First-principles data

Calculations on HfTa2Nb3 (space group P4/mmm, #123) with r2SCAN yield a volume of 18.7 Å³/atom.
Calculations on Sc3HfC2Se2 (space group P3m1, #156) with r2SCAN yield a volume of 16.2 Å³/atom.
Calculations on zinc-blende MgSe (space group F-43m) with PBEsol yield a volume of 26.2 Å³/atom.
With r2SCAN, we obtain for BiTh2N2 (space group I4/mmm, #139) a volume of 23.4 Å³/atom. Experimentally, it has a volume of 22.62 Å³/atom (diffraction).
Calculations on Ge5C3 (space group Cm, #8) (under biaxial strain of +2% in the (001) plane) with r2SCAN yield a volume of 14.8 Å³/atom.
With r²SCAN+rVV10, we obtain for AgHg2InTe4 (space group I-42m) a volume of 34.1 Å³/atom.
With HSE06+D3, we obtain for 1T-hafnium(IV) selenide (space group P-3m1, #164) (uniaxial [1-100] strain of -0.8%) a volume of 25.4 Å³/atom.
With HSE06, we obtain for CrNi2 (space group P6_3/mmc, #194) (remark: doubtful: the cell isn't fully relaxed) a volume of 11.2 Å³/atom.